Computed values

r2SCAN meta-GGA predicts that the (001) surface of TaNb2O6 in P42/mnm has a surface energy of 1.3 J/m2. r²SCAN+rVV10 predicts that amorphous Bi2O3-doped Ta2O5 (24 mol% Bi2O3) (remark: a learned potential made the glass; this method failed its lab check; its conductivities tend to be low) has a Allen-Feldman thermal conductivity (600 K) of 0.705 W/(m K). r²SCAN+SOC predicts that CB electrons in Bi4GeTe7 in P-3m1, no. 164 (remark: The undoped crystal's own electrons and holes change the coefficient by 10 μV/K or more up to 10¹⁹ per cm³ at 300 K, up to 10¹⁹ at 600 K and up to 10²⁰ at 900 K, and the second set's often at heavier doping and lower temperature too. Those values, of which some even have their sign reversed, hang on the gap, and on giving electrons and holes the same relaxation time. r2SCAN can close a real gap. HSE06 gives these bands a gap of 0.01 eV) has a Seebeck coefficient at 900 K (doping 1e+20 per cm³) of -106 μV/K. r²SCAN with HSE06 band edges gives a native Hf interstitial (Hf(i)) in Hf2ON2 in P1, no. 1 (remark: further charges may be stable) a zero phonon line (hole capture at charge +3) of 1.76 eV, a relaxation energy (hole capture at charge +3) of 0.56 eV, a mean phonon energy (hole capture at charge +3) of 62 meV, a lower bound on the Huang Rhys factor (hole capture at charge +3) of 9.1, a classical barrier to nonradiative capture (hole capture at charge +3) of 0.64 eV and an emission peak if radiative (hole capture at charge +3) of 1.20 eV. r²SCAN+U gives the (001) surface of Ca2Fe(PO4)2·4H2O in P-1 (ending in O over OH) an outer atoms move out from slab middle (O) of -0.04 Å. HSE06, corrected for spin-orbit coupling predicts that perovskite KTaO3 has a calculated least direct gap of 4.02 eV. In experiments on KTaO3 (Pm-3m), the smallest direct gap is 4.35 eV (single crystal, spectroscopic ellipsometry). r²SCAN+rVV10 predicts that Bi3InSe6 in P21/m has a field gradient Vzz (In) of -7.05 ×10²¹ V/m², a field gradient's asymmetry (In) of 0.28, a quadrupole coupling size (In) of 132 MHz and a highest NQR line (In) of 21.8 MHz. DFT (PBEsol) gives MgAu5Ag2 in I4/mmm (-1.5% biaxial strain in the (100) plane) a volume of 17 Å³/atom. PBEsol+SOC gives ZnFeO2 in Pmmm, no. 47 a density of states within about 0.4 eV of the Fermi level of 0.686 states/eV per atom, a largest spin moment on one atom of 3.424 μB and a largest orbital moment on one atom, in size of 0.117 μB. r2SCAN meta-GGA gives La2RhAl3 in R-3m, no. 166 a field gradient Vzz (La) of 5.70 ×10²¹ V/m², a field gradient's asymmetry (La) of 0.00, a quadrupole coupling size (La) of 28.4 MHz, a highest NQR line (La) of 6.08 MHz, a field gradient Vzz (Rh) of 1.49 ×10²¹ V/m² and a field gradient's asymmetry (Rh) of 0.00. r2SCAN meta-GGA predicts that RuWP2 in P6_3/mmc, no. 194 has a formation energy of -0.4 eV/atom. r²SCAN+rVV10 gives SrCa2SnBr8 in P2/m, no. 10 a nearest neighbours (Ca–Br) of 2.89 Å, a nearest neighbours (Sn–Br) of 2.96 Å and a nearest neighbours (Sr–Br) of 3.02 Å. HSEsol gives Sr3Ga2O6 in R-3 a net magnetic moment of 0.0 μB/atom. r²SCAN+U predicts that K3FeF6 in Fm-3m, no. 225 has an electrons per atom (filled shells, K 3p) of 6.0, a band centre from the valence band top (filled shells, K 3p) of -10.79 eV, an electrons per atom (filled shells, Fe 3d) of 5.5, a band centre from the valence band top (filled shells, Fe 3d) of -4.90 eV, an electrons per atom (filled shells, F 2p) of 5.8 and a band centre from the valence band top (filled shells, F 2p) of -1.99 eV. HSE06+D3 gives COTe in R3m, no. 160 a volume of 30 Å³/atom. r²SCAN with HSE06 band edges gives Zr on the La site (Zr(La)) in Ruddlesden–Popper BaLa2In2O7 a transition level above valence band (+1/-1) of 3.66 eV and a transition level below conduction band (+1/-1) of 0.42 eV. HSE06 hybrid DFT predicts that V2Se3 (010) in P-1, no. 2 (13.2 Å thin film) (remark: not the ground state) has a net magnetic moment of 0.8 μB/atom. r²SCAN+rVV10 gives SbSe2 (001) in C2/m, no. 12 a surface semilocal electron affinity of 4.15 eV and a surface semilocal ionisation energy of 4.91 eV. HSE06 hybrid DFT gives TlCu2Se3 in Cc a density of 6.64 g/cm³ and an energy above competing phases of 40 meV/atom. r2SCAN meta-GGA predicts that BeIn2O4 in Pnma has a density of 6.09 g/cm³, an energy above competing phases of 53 meV/atom and a cohesive energy of 4.97 eV/atom. HSE06+SOC predicts that Ba2Bi2O2S3 in C2/m, no. 12 has a undoped conductivity over relaxation time (best conducting, 900 K) of 0.00030 ×10¹⁸ per Ω m s, a undoped conductivity over relaxation time (second, 900 K) of 0.00011 ×10¹⁸ per Ω m s and a undoped conductivity over relaxation time (third, 900 K) of 3e-05 ×10¹⁸ per Ω m s. r²SCAN+U+rVV10 gives NiSn(BO3)2 in R-3 (remark: the magnetic order is undecided) a net magnetic moment of 0.2 μB/atom. r²SCAN+DMFT at 600 K gives KBaNbMoO6 in I4_122, no. 98 (double counting: following, bands: r2scan, kelvin: 600) a magnetic ions' share of the states at the poorer edge of the gap by DMFT, taken as 0 if there is no gap or a wide band sets it of 0.00 %. r2SCAN meta-GGA gives the (010) surface of alpha'-Sr2SiO4 in Pnma (ending in O over Sr2SiO2) an outer atoms move out from slab middle (O) of -0.07 Å.